CsRbNa4Cu2S4 (Cmmm) by PET-OMat-S (machine-learned potential) → mean atomic volume 28.1 Å^3/atom
monoclinic MnVI6 (C2/m) by r2SCAN+U+rVV10 → mean atomic volume 35.4 Å^3/atom
tetragonal Hf3CN2 (I4/mmm) by r2SCAN → mean atomic volume 11.9 Å^3/atom
tetragonal ScMo2O6 (P4_2/mnm) by HSE06 → mean atomic volume 11.4 Å^3/atom
cubic NiIrB (F-43m) by r2SCAN → mean atomic volume 10.8 Å^3/atom
orthorhombic neodymium oxytungstate (Nd2WO6) (P2_12_12_1) by r2SCAN → mean atomic volume 14.2 Å^3/atom; vs expt.: Nd2WO6 (C2/c): volume = 13.86 Å³/atom (diffraction)
Pd2Au2In (C2/m) by r2SCAN → mean atomic volume 16.9 Å^3/atom
monoclinic K3USe4 (P2/c) by r2SCAN+rVV10 → mean atomic volume 31.5 Å^3/atom
C8H8Ag2N6O11Zn (P-1) by r2SCAN+rVV10 → mean atomic volume 10.0 Å^3/atom
rhombohedral aluminum carbide (R-3m), (11-20)-plane biaxial strain: +0.75% by SCAN+rVV10 → mean atomic volume 11.5 Å^3/atom; vs expt.: unstrained Al4C3 (R-3m): volume = 11.42 Å³/atom (diffraction)
monoclinic EuAu2(SO4)4 (C2/m) by r2SCAN → mean atomic volume 14.6 Å^3/atom
rhombohedral NaZnSeH (R-3m) by PET-OMAD-S (machine-learned potential) → mean atomic volume 18.1 Å^3/atom